crystal  symmetry  method  result  observed
CaMnSi  P4/nmm  r2SCAN+rVV10  largest spin magnetic moment in an atom-centered sphere 3.72 μB  ordered moment = 3.3 μB (for Mn, roughly, by neutron diffraction)
GdHO  F-43m  DFT-r2SCAN  largest spin magnetic moment in an atom-centered sphere 6.86 μB  -
Mn<sub>3</sub>O<sub>2</sub>(BO<sub>3</sub>)  Pbam  r2SCAN+U  largest spin magnetic moment in an atom-centered sphere 4.21 μB; stabilization energy of the best altermagnetic state over the best competing magnetic state -32 meV per magnetic atom  -
Rb2Cu3PdF12  R-3m  r2SCAN+U  largest spin magnetic moment in an atom-centered sphere 0.80 μB  -
CaLa<sub>2</sub>MnO<sub>6</sub>  R-3  r2SCAN+U  largest spin magnetic moment in an atom-centered sphere 2.61 μB  -
KPb<sub>2</sub>IrO<sub>6</sub>  Pnnm  DFT-r2SCAN  largest spin magnetic moment in an atom-centered sphere 0.62 μB; stabilization energy of the best altermagnetic state over the best competing magnetic state -4.2 meV per magnetic atom  -
Na<sub>5</sub>NiO<sub>2</sub>S  P4/mmm  DFT-r2SCAN  largest spin magnetic moment in an atom-centered sphere 0.84 μB  -
Ti<sub>3</sub>Mn  P4/mmm  DFT-r2SCAN  largest spin magnetic moment in an atom-centered sphere 0.80 μB  -
Pb2AcUS6  R3  r2SCAN+rVV10  largest spin magnetic moment in an atom-centered sphere 1.21 μB  -
LiUBrF4  C2/m  r2SCAN+U  largest spin magnetic moment in an atom-centered sphere 1.63 μB  -